formula; symmetry; case; experiment; method; remark; top zone-centre optical mode [cm^-1]
Y3Ga5SnO14; P321, trigonal; -; -; r2SCAN meta-GGA; "has imaginary modes; without LO-TO splitting"; 755
covellite copper(II) sulfide; -; -; CuS (P63/mmc): highest zone-centre phonon 475 cm⁻¹ (film, Raman spectroscopy); B3LYP; without LO-TO splitting; 475
Ta8Al; I4/mmm, tetragonal; +0.5% isotropic strain within the (001) plane; -; PET-OMAD-S (machine-learned potential); without LO-TO splitting; 307
BaSrPt2O6; P3m1, trigonal; -; -; SevenNet-l3i5 (machine-learned potential); without LO-TO splitting; 680